{"formula": "In₃Cu₂", "sg": "P3̄m1", "xc": "GGA-PBEsol", "net magnetic moment μ [μB per atom]": 0.00}
{"formula": "Cu2Sb-type AlMnGe", "sg": "P4/nmm", "xc": "r²SCAN", "net magnetic moment μ [μB per atom]": 0.80, "experiment": "net moment 0.567 μB/atom (extrapolated to 0 K, by magnetisation measurements, on a single crystal)"}